formula & space group & system & theory & remark & result & lab value \\
\hline
trigonal Zn$_8$S$_5$Se$_3$ & #156 & -2% biaxial strain in the (0001) plane & r²SCAN & - & volume per atom 20.1 Å^3/atom & - \\
tetragonal Zr$_2$MgN$_3$ & #139 & - & r²SCAN & - & density 5.94 g/cm³; energy of cohesion 6.30 eV/atom; electronic DOS g(E$_F$) 0.17 per eV per atom & - \\
rhombohedral Bi$_3$Pb$_3$GdLi & #166 & - & r²SCAN & - & magnetic moment per atom 0.00 Bohr magnetons per atom & - \\
orthorhombic SrI$_2$ & #62 & - & r²SCAN & - & density 4.31 g/cm³; energy of cohesion 3.39 eV/atom & SrI2 (Pbca): density = 4.55 g/cm³, cohesive energy = 3.23 eV per atom (heats of formation) \\
hexagonal MoTaN$_2$ & #194 & - & RPBE & - & volume per atom 10.7 Å^3/atom & - \\
hexagonal BiCaBa$_2$P & #187 & - & r²SCAN & - & density 4.85 g/cm³; energy of cohesion 3.41 eV/atom & - \\
monoclinic HfLi$_2$I$_6$ & #5 & - & r2SCAN+rVV10 & - & heat of formation -1.17 eV/atom & - \\
orthorhombic RhGdSi & #62 & - & r²SCAN & - & bulk elastic modulus 123 GPa & - \\
cubic Rh$_2$CoO$_4$ & #227 & -1% biaxial strain in the (001) plane & mBJ & - & calculated E$_g$^dir 2.432 eV & - \\
cubic Ru$_4$YLa & #216 & - & r²SCAN & the magnetic order is undecided & maximum magnetic moment on an individual atom 0.17 μB; J$_s$ 0.06 T; magnitude of the spin polarization at the Fermi level 42 %; energy by which FM order is favored over the best competing order 2 meV per magnetic atom & - \\
antifluorite K$_2$S & - & - & GGA-PBEsol & - & bulk elastic modulus 20 GPa & - \\
ZrTaSnS6 & Cm & sheet, 2 layers & DFT-LDA & - & density of states N(E) averaged over approximately E$_F$ ± 0.2 eV 0.244 states/eV per atom & - \\
orthorhombic LuBa$_3$Sb$_2$O$_9$ & #71 & - & PBE0 & - & calculated smallest direct band-gap energy E$_g$,dir 3.85 eV; density 7.30 g/cm³ & - \\
orthorhombic SnCo$_2$YC & #63 & - & r²SCAN & - & density 7.36 g/cm³; energy above the convex hull of competing phases 91 meV atom⁻¹; energy of cohesion 5.15 eV/atom; electronic DOS g(E$_F$) 0.45 per eV per atom & - \\
β-cristobalite SiO2 & I-42d & +3% biaxial strain in the (001) plane, other dimensions held & HSE06@PBE & - & calculated E$_g$^dir 7.487 eV & unstrained SiO2 (P42/mnm): optical gap = 8.75 eV (single crystal, 290 K, optical absorption threshold) \\
rhombohedral Al$_8$Cu$_9$Y$_2$ & #166 & - & r²SCAN & - & density 5.73 g/cm³; energy of cohesion 4.17 eV/atom; electronic DOS g(E$_F$) 0.38 per eV per atom & - \\
Zr3Nb4Zn & P4/mmm & - & anisotropic Eliashberg theory in PBEsol & - & T$_c$ obtained by solving the anisotropic Eliashberg equations 8.4 K & - \\
scheelite-type TcKO$_4$ & - & at 6 GPa & HSE & - & calculated E$_g$^dir 4.549 eV & - \\
hexagonal PdIn & #187 & on the lattice of LiPd & GGA-PBEsol & - & in-plane ρλ product 13.16 10⁻¹⁶ Ω m²; out-of-plane (c-axis) ρλ product 7.271 10⁻¹⁶ Ω m² & - \\
zinc-blende ZnO & - & +1.2% biaxial strain in the (001) plane & PBE+D3 & - & volume per atom 12.2 Å^3/atom & unstrained ZnO (P63mc): volume = 11.80 Å³/atom (diffraction) \\
triclinic AlGaAs$_2$ & #1 & neutral aluminum vacancy defect (site 3 of 3), 24-atom cell & GGA-PBE & doubtful & net magnetic moment of the simulation cell (spin only) 0.164 μB; largest atomic spin magnetic moment 0.036 μB & - \\
B4N3P & R-3m & sheet, 3 layers & PBE+D3(BJ) & - & cleavage energy E$_{cl}$ 0.31 J m-2 & - \\
NaSrSb & F-43m & - & r2SCAN+rVV10 & - & density 3.52 g/cm³; energy above the convex hull of competing phases 68 meV atom⁻¹; energy of cohesion 2.92 eV/atom & - \\
LaCl3 & Fm-3m & - & GGA-PBE & - & calculated E$_g$^dir 2.408 eV & LaCl3 (P63/m): band gap = 7.0 eV \\
tetragonal VLuS$_4$ & #141 & - & GGA-PBEsol & - & frequency of the lowest Γ-point optical mode (negative values denote imaginary frequencies) -47.15 cm-1 & - \\
tetragonal BaSrH$_4$(101) & #123 & 7.1 Å film & GGA-PBEsol & doubtful: it includes the strain energy of another functional's geometry & specific surface energy 0.30 J m-2 & - \\
GaTeCl & P1 & - & HSE & - & calculated bandgap 3.35 eV & - \\
LiH & Fm-3m & at 5 GPa & GW (G₀W₀@LDA) & - & calculated E$_g$^dir 4.504 eV & - \\
Na2LiAuTe2 & Pmc21 & - & r2SCAN+rVV10 & - & heat of formation -0.85 eV/atom & - \\
GaSb at −1.2% strain & - & - & golden rule on k·p from HSE with spin-orbit coupling, exact exchange interpolated by composition & - & radiative recombination coefficient B 3.06 10⁻¹⁰ cm³/s & - \\
orthorhombic BaCl2 & Pnma & - & DFT-LDA & doubtful & directional harmonic mean hole mass ⟨1/m$_h$*⟩⁻¹ 1.220 mₑ & - \\
trigonal HgCdSe$_2$ & #156 & - & r²SCAN & - & unit-cell edge length a 4.363 Å; lattice constant c 7.116 Å; density 6.667 g/cm³; nearest-neighbor distance averaged over all atoms 2.667 Å & - \\